Task: estimate the r²SCAN+rVV10 result for CsNdCdTe3 (Cmcm).
Answer: atomic volume 38.3 Å³ per atom
Experiment gives it a volume of 38.20 Å³/atom (293 K, diffraction).

Task: estimate the r²SCAN+SOC result for Ti₂VWN₂ (P4mm).
Answer: atomic volume 12.1 Å³ per atom